{"formula": "inverse spinel Zn2SnO4", "sg": "Imma", "xc": "r²SCAN", "E_hull [meV atom⁻¹]": 19, "E_coh [eV atom⁻¹]": 4.23, "crystal density [g/cm3]": 6.42, "formation energy E_f calculated with spin–orbit coupling (SOC) [eV atom⁻¹]": -1.714, "lab value": "Zn2SnO4 (spinel, Fd-3m): density = 6.393 g/cm³ (X-ray density)"}
{"formula": "Bi6MgO4(PO4)4", "sg": "#2", "xc": "r²SCAN", "theoretical a_V (lowest direct gap) [eV]": -0.16, "bulk modulus B [GPa]": 69.0}
{"formula": "Y2Ir3Cu", "sg": "R-3m", "xc": "r²SCAN", "elastic constant C11 [GPa]": 297, "elastic constant C12 [GPa]": 145, "elastic constant C13 [GPa]": 119, "elastic constant C33 [GPa]": 286, "elastic constant C44 [GPa]": 57.2, "elastic constant C14 [GPa]": 11.0}
{"formula": "tetragonal Cr2B", "xc": "WC", "mean atomic volume [Å³/atom]": 9.2, "lab value": "volume = 9.67 Å³/atom (diffraction)"}
{"formula": "La3SnO2", "sg": "#139", "xc": "SOGGA11", "near-Fermi-level density of states (DOS, window half-width ≈ 0.2 eV) [states/eV per atom]": 0.318}
{"formula": "CsAgYBr6", "sg": "#5", "xc": "HSE", "theoretical E_g (direct) [eV]": 1.29}
{"formula": "Ti3PtN", "sg": "#167", "xc": "r²SCAN", "ε_2 at 0.5 eV excluding the intraband (Drude) term": 46, "ε_2 at 0.75 eV excluding the intraband (Drude) term": 45, "ε_2 at 1 eV excluding the intraband (Drude) term": 39, "ε_2 at 1.25 eV excluding the intraband (Drude) term": 34, "ε_2 at 1.5 eV excluding the intraband (Drude) term": 25, "ε_2 at 2 eV excluding the intraband (Drude) term": 18}
{"formula": "HfSe", "sg": "#187", "xc": "r²SCAN", "Hf 5d projected DOS at the Fermi level (states/eV per Hf atom)": 0.12, "Se 4p projected DOS at the Fermi level (states/eV per Se atom)": 0.002}
{"formula": "Ti8Au2C3N3", "sg": "#164", "xc": "r²SCAN", "ΔE_f [eV atom⁻¹]": -1.24}
{"formula": "GaAlO3", "sg": "Pna21", "xc": "r²SCAN", "maximum Pockels coefficient r_max [pm/V]": 0.60, "maximum electro-optic figure of merit n³r [pm/V]": 3.82, "highest n³r normalized by the relative permittivity in the field direction [pm/V]": 0.29}
{"formula": "alpha-Ta5Si3", "sg": "I4/mcm", "case": "(100) surface, ending in Ta over Si", "xc": "r²SCAN", "scalar surface stress ½ Tr f (positive if tensile) [N/m]": 2.9}
{"formula": "C6H14ClGdN10O7", "sg": "#2", "xc": "r²SCAN+rVV10", "d_NN(H–Cl) [Å]": 2.14, "d_NN(Gd–O) [Å]": 2.36}
{"formula": "Cs2MoF5", "sg": "#123", "xc": "GGA-PBEsol", "remark": "not the ground state", "lowest Γ-point phonon frequency excluding acoustic modes (imaginary reported as negative) [cm-1]": 41.23}
{"formula": "CsAu(N3)4", "sg": "#15", "xc": "r²SCAN", "energy offset between the first and second valence bands [eV]": 0.00}
{"formula": "Sc8Ga2Sn", "sg": "#12", "xc": "r²SCAN", "slope of ln(magnetic moment) vs. ln(volume)": 1.68, "bulk modulus B [GPa]": 68.6}
{"formula": "BaBeUS4", "sg": "#11", "xc": "r²SCAN", "saturation magnetisation μ_0M_s [T]": 0.14}
{"formula": "Zr2PtCo3Si2Ge2", "sg": "#25", "case": "superlattice period 1 + 1", "xc": "HISS", "mean atomic volume [Å³/atom]": 14.1}
{"formula": "Ca2NiPt2", "sg": "#71", "xc": "r²SCAN", "N(E_F) [per eV per atom]": 0.40}
{"formula": "Fe2Co3Ir2", "sg": "#12", "xc": "r²SCAN", "EFG tensor eigenvalue V_zz for Fe [×10²¹ V/m²]": -1.12}
{"formula": "Ca2GaSn", "sg": "#38", "xc": "r²SCAN", "bulk modulus K [GPa]": 42}
{"formula": "TlCrMo2O8", "sg": "#62", "xc": "r²SCAN+U", "E_hull [meV atom⁻¹]": 0.0, "crystal density [g/cm3]": 5.14, "formation energy E_f calculated with spin–orbit coupling (SOC) [eV atom⁻¹]": -1.930}
{"formula": "Ni6Pt5Ga", "sg": "#71", "xc": "r²SCAN", "mean atomic volume [Å³/atom]": 12.9}
{"formula": "Li4P2S6", "sg": "#164", "case": "Li vacancy defect (Vac_Li), Wyck. 6h, x/a = 0.33, y/b = 0, z/c = 0.5", "xc": "r²SCAN with HSE06 band edges", "remark": "further charges may be stable", "photoluminescence linewidth at room temperature for recombination of a conduction-band electron with the defect in charge state 0 [eV]": 0.43}
{"formula": "LiTlNd2Mo4O16", "sg": "#15", "case": "H interstitial (H_i)", "xc": "r²SCAN with HSE06 band edges", "number of unpaired spins in charge state +1": 0.00, "number of unpaired spins in charge state 0": 1}
{"formula": "Ca3PbBr6Cl2", "sg": "#12", "xc": "r²SCAN+rVV10", "electron effective mass along the b axis [m₀]": 0.44, "effective mass of electrons at an angle of 7° to the crystallographic a axis [m₀]": 1.4, "electron effective mass in a direction tilted 7 degrees from the perpendicular to the ab plane [m₀]": 2.9}
{"formula": "SrCuZn2F8", "sg": "#65", "xc": "r²SCAN+U", "ΔE_f [eV atom⁻¹]": -2.76}
{"formula": "R-3m PtCoO2(01-12) on P63/mmc Mg(0001)", "xc": "r²SCAN+rVV10", "interface separation energy [J/m^2]": 2.58, "d_min (film–substrate) [Å]": 2.02, "contact potential difference Φ(film) − Φ(substrate) [eV]": 1.21}
{"formula": "VS2", "sg": "#166", "xc": "r²SCAN+rVV10", "V 3d projected DOS at the Fermi level (states/eV per V atom)": 0.40, "S 3p projected DOS at the Fermi level (states/eV per S atom)": 0.048}
{"formula": "ordered AlTeBr0.25Cl0.25I0.5", "sg": "#1", "xc": "r²SCAN+D3(BJ)", "lowest Γ-point phonon frequency excluding acoustic modes (imaginary reported as negative) [cm-1]": 27.26}
{"formula": "Sc4SnGe2", "sg": "#122", "xc": "r²SCAN", "L*": 75, "CIELAB a*": 1, "b*": 3, "chroma C*": 3}
{"formula": "ZrNbN", "sg": "#129", "xc": "SevenNet-0 (machine-learned potential)", "arithmetic mean of the Voigt and Reuss shear moduli [GPa]": 40.32, "Hill-averaged Young's modulus [GPa]": 111.0, "C11 [GPa]": 225.6, "C12 [GPa]": 145.7, "C13 [GPa]": 117.5, "C33 [GPa]": 169.2}
{"formula": "V3C", "case": "(100)-oriented film, ~8 Å thick", "xc": "GGA-PBEsol", "electron work function [eV]": 4.53}